With revPBE, we obtain for rock-salt BaS in Fm$\bar{3}$m (under biaxial strain of -1.5% in the (111) plane) a directionally averaged hole effective mass (harmonic mean) of 0.606 mₑ, a strain energy of 3.392 meV per atom and a half-trace of the in-plane stress tensor (compression negative) of -1.070 GPa.

Calculations on trigonal C$_6$Ge$_5$Si in P31m with DFT (LDA) yield a directionally averaged hole effective mass (harmonic mean) of 0.515 mₑ and a mixing enthalpy with respect to P63mc SiC and P63mc GeC of 0.639 meV per atom.

With DFT-PBEsol, we obtain for K8Te3Se in Pm-3m (remark: doubtful) a directionally averaged hole effective mass (harmonic mean) of 7.845 mₑ.

Calculations on rhombohedral ordered InGa$_{0.5}$Al$_{0.5}$O$_3$ in R3 (+2% [0001] uniaxial strain) with mBJ yield a directionally averaged hole effective mass (harmonic mean) of 2.048 mₑ.

With DFT-PBEsol, we obtain for ordered Hf$_{0.5}$Zr$_{0.5}$O$_2$ in P2$_1$/m (remark: doubtful) a directionally averaged hole effective mass (harmonic mean) of 1.808 mₑ.

With DFT-PBEsol, we obtain for beta-cristobalite O$_2$Si in I$\bar{4}$2d a directionally averaged hole effective mass (harmonic mean) of 3.142 mₑ.

Calculations on clausthalite (PbSe) (under biaxial strain of +2.25% in the (001) plane) with DFT-PBE yield a directionally averaged hole effective mass (harmonic mean) of 0.131 mₑ, a strain energy of 11.00 meV per atom and a half-trace of the in-plane stress tensor (compression negative) of 2.435 GPa. Measurements on unstrained PbSe (Fm-3m) find a hole mass of 0.34 m_e (300 K).

Calculations on rock-salt CsH in Fm-3m with r2SCAN+D3(BJ) yield a directionally averaged hole effective mass (harmonic mean) of 0.727 mₑ.

Calculations on cubic BAs in F-43m (+1.5% biaxial strain in the (001) plane) with GFN1-xTB (tight binding) yield a directionally averaged hole effective mass (harmonic mean) of 0.196 mₑ, a strain energy of 5.723 meV per atom and a half-trace of the in-plane stress tensor (compression negative) of 4.571 GPa.

Calculations on cubic ordered Cs$_{0.25}$K$_{0.75}$Br in Pm$\bar{3}$m with PBE+D3 (remark: doubtful) yield a directionally averaged hole effective mass (harmonic mean) of 1.134 mₑ.

With DFT-PBE, we obtain for cubic AlGe$_2$O$_6$Ta in Fm$\bar{3}$m (remark: doubtful) a directionally averaged hole effective mass (harmonic mean) of 1.458 mₑ.

With LAK, we obtain for half-Heusler NiSnZr in F$\bar{4}$3m a directionally averaged hole effective mass (harmonic mean) of 0.575 mₑ.

With WC, we obtain for cuprite Cu$_2$O (-1.5% biaxial strain parallel to (001), zero out-of-plane strain) a directionally averaged hole effective mass (harmonic mean) of 0.332 mₑ, a strain energy of 6.734 meV per atom and a half-trace of the in-plane stress tensor (compression negative) of -4.308 GPa. When unstrained Cu2O (cuprite, Pn-3m) is measured, the hole mass is 0.58 m_e.

With rSCAN, we obtain for rock-salt SeSr in Fm$\bar{3}$m a directionally averaged hole effective mass (harmonic mean) of 0.462 mₑ.

Calculations on rock-salt NaBr in Fm-3m (at 2 GPa) with PBE+D4 yield a directionally averaged hole effective mass (harmonic mean) of 0.920 mₑ.

Calculations on orthorhombic O$_5$Ta$_2$ in Pmmn ([010] axis strained by +2.25%, remaining dimensions unchanged) with DFT-PBEsol yield a directionally averaged hole effective mass (harmonic mean) of 2.234 mₑ, a strain energy of 7.653 meV per atom and a σ$_{uniaxial}$ (tensile > 0) of 8.166 GPa.